Calculated properties

monoclinic TaV2N [C2/m]; r²SCAN; volume 12.3 Å³/atom
cubic Ti3Sn [Pm-3m]; GGA-PBEsol; volume 17.4 Å³/atom
orthorhombic LiAl2TaO6 [Pnnm]; MACE-MPA-0 (machine-learned potential); volume 10.2 Å³/atom
tetragonal Co5Ir [P4/mmm]; GGA-PBEsol; volume 11.1 Å³/atom
monoclinic ordered CuI0.5Br1.5 [Pm]; r2SCAN+rVV10; volume 26.7 Å³/atom
Rb2KAu3Sb2 [R-3m]; r2SCAN+rVV10; volume 31.7 Å³/atom
rhombohedral Tl2Ti(IO3)6 [R-3]; r²SCAN; volume 16.1 Å³/atom; vs measured: volume = 15.88 Å³/atom (296 K, diffraction)
Zr5Ni6Sn5 [I-4m2]; r²SCAN; volume 18.2 Å³/atom